Calculated properties

crystal, space group, system, method, remark, result, experimental value
sodium protactinium oxide (Na7PaO6), R3, -, r2SCAN, -, conduction-band effective mass 0.64 m0, -
cesium potassium cadmium chloride (CsK2CdCl5), Immm, -, r²SCAN+rVV10, -, energy separation between the two highest valence bands 0.09 eV, -
Cs6InAs3, P21/m, -, r²SCAN + SOC, -, VB spin splitting 0.00 meV; VB spin-splitting coefficient α 0.00 eV Å; conduction-electron spin splitting 0.00 meV; k-linear conduction-band spin-splitting coefficient 0.00 eV Å, -
LaBiFeAlO6, R3, -, PBEsol, not the ground state; doubtful, hole conductivity effective mass (directional harmonic mean) 2.494 m0, -
cesium terbium zinc selenide (CsTbZnSe3), Cmcm, Zr_Tb, r²SCAN+rVV10 with HSE06 band edges, -, ZPL position for hole capture by a center of charge 0 2.03 eV; E_rel (h⁺ capture at q = 0) 0.34 eV; mean phonon energy Eph for capture of a hole by the 0 charge state 22 meV; lower bound on the Huang–Rhys factor S for hole capture in charge state 0 15.5; crossing-point barrier for nonradiative multiphonon hole capture by the center in charge state 0 2.10 eV; vertical emission energy for radiative hole capture by the 0 state 1.69 eV, -
barium europium manganese sulfide (BaEuMnS3), Cmcm, -, r²SCAN+rVV10, -, formation enthalpy -2.00 eV atom⁻¹, -
indium uranium bromide (InUBr6), R-3, -, HSE06, -, calculated band gap Eg 1.75 eV, -
scandium aluminum nitride (Sc2AlN), P6_3/mmc, -, r2SCAN, -, ρλ figure of merit along the worst transport axis 48.0 ×10⁻¹⁶ Ω m², -
La6RuRh intermetallic, R-3, -, r2SCAN, -, reflectance at a wavelength of 450 nm 51 %; reflectance at a wavelength of 550 nm 54 %; reflectance at a wavelength of 633 nm 58 %; reflectance at a wavelength of 650 nm 58 %, -
lithium magnesium silicide (Li11MgSi4), P-43m, -, "r²SCAN, from the optical spectrum", -, free-carrier plasma frequency ωp 4.99 eV, -
ordered BaSe1.5S0.5, P1, -, r²SCAN+rVV10 and r²SCAN, signs depend on the cell's orientation, piezoelectric constant d11 0.1 pC/N; piezoelectric constant d12 -0.5 pC/N; piezoelectric constant d13 0.2 pC/N; piezoelectric constant d14 3.2 pC/N; piezoelectric constant d15 -4.0 pC/N; piezoelectric constant d16 2.1 pC/N, -
fluorite-type PtAl2, Fm-3m, -2.4% strain applied along the [001] axis, HSE06, -, frequency of the lowest Γ-point optical mode (negative values denote imaginary frequencies) 238.3 cm^-1, -
Ca2Rh3IrSn4 intermetallic, P-4m2, -, HSE06, -, calculated band gap Eg 0.00 eV, -
barium platinum indium silicide (Ba2Pt6InSi), C2/m, -, r2SCAN, -, density of states at the Fermi energy 0.34 per eV per atom, -
TaV2W2Mo intermetallic, Amm2, -, r²SCAN+SOC, -, "near-Fermi-level density of states (DOS, window half-width ≈ 0.2 eV) 0.849 states/eV per atom", -
PbTi3O7(001) (P2_1/m)/RuSb2(010) (Pnnm) junction, -, -, r²SCAN+rVV10 with HSE06 band edges, -, VBO (PbTi3O7 relative to RuSb2) -1.82 eV; CBO (PbTi3O7 relative to RuSb2) 0.943 eV, -
Ta6W5Ir intermetallic, Immm, -, "the bands' velocities (r²SCAN, with PBEsol's spin-orbit correction)", -, "Drude plasma energy at the r2SCAN level, with any correction for the spin-orbit interaction 5.20 eV", -
rubidium neodymium zirconium selenide (Rb2Nd2ZrSe6), C2/m, -, r²SCAN+rVV10 shifted to the HSE06 gap, 4f levels left out, calculated absorption onset energy minus bandgap 0.63 eV; optical absorption edge at 10 μm⁻¹ (direct transitions only) 2.97 eV; direct-transition absorption coefficient α(589 nm) 0.00 per μm; photovoltaic efficiency limit of a 0.5 μm film from direct optical transitions 5.0 %, -
NaI(100) (Fm-3m)/PbO(100) (Pbcm) junction, -, -, r²SCAN+rVV10 with HSE06 band edges, -, VBO (NaI relative to PbO) -0.57 eV; CBO (NaI relative to PbO) 1.00 eV, -
Rb3TaCl2F6, C2/m, -, r2SCAN, -, distance between the nearest tantalum and fluorine atoms 1.91 Å; distance between the nearest rubidium and fluorine atoms 2.95 Å; distance between the nearest rubidium and chlorine atoms 3.15 Å, -
CeTeCl, P4/nmm, -, r²SCAN+rVV10, -, total magnetic moment per atom 0.00 Bohr magnetons per atom, -
Al3As2Sb, P3m1, -, PBEsol, -, bulk elastic modulus 64 GPa, -
AgScW2O8, C2/c, -, r2SCAN, -, silver phonon band centre 97 cm^-1; scandium phonon band centre 259 cm^-1; tungsten phonon band centre 192 cm^-1; oxygen phonon band centre 460 cm^-1, -
Ac2AgO4, I4/mmm, -, r2SCAN, -, reflectance at a wavelength of 450 nm 9 %; reflectance at a wavelength of 550 nm 6 %; reflectance at a wavelength of 633 nm 9 %; reflectance at a wavelength of 650 nm 11 %, -
Co6Si2B, P-62m, -, r2SCAN, -, mass per unit volume 7.73 g/cm³; energy relative to competing phases 44 meV per atom; cohesive energy (E_coh) 5.11 eV atom⁻¹; DOS(EF) 0.49 per eV per atom, -
C12H14BrCuN2, P-1, -, HSE06, -, calculated band gap Eg 2.95 eV, -
ordered W0.4Mo0.6N, P-6m2, -, PBEsol, -, bulk elastic modulus 385 GPa, -
Nb13V3, Amm2, -, r2SCAN, -, Nb 4d partial density of states at the Fermi level per eV per Nb atom 0.87; V 3d partial density of states at the Fermi level per eV per V atom 0.84, -
LiAlB2O5, C2/c, -, r2SCAN, -, hydrostatic pressure coefficient of the energy gap 38.2 meV/GPa; calculated derivative of the band gap with respect to ln V -2.27 eV; calculated change in the smallest direct energy gap per unit volumetric strain -2.53 eV; bulk modulus −V(∂P/∂V) 59.3 GPa, -
RbPbIO6, P6_322, -, r2SCAN, -, vibrational Helmholtz free energy at 50 K 63 meV per atom; vibrational Helmholtz free energy at 100 K 59 meV per atom; vibrational Helmholtz free energy at 200 K 46 meV per atom; vibrational Helmholtz free energy at 298 K 25 meV per atom; vibrational Helmholtz free energy at 600 K -75 meV per atom; vibrational Helmholtz free energy at 1000 K -264 meV per atom, -
V3B4(110) (Immm)/MgTa2O6(100) (P4_2/mnm) junction, -, -, r²SCAN+rVV10, this method failed a lab check: work of separation, interface separation energy 1.55 J/m2, -
CdI2-type GeI2, P-3m1, on the r2SCAN+rVV10 structure, LC-ωPBE, -, calculated smallest direct gap 6.88 eV, band gap 2.59 eV (optical measurement)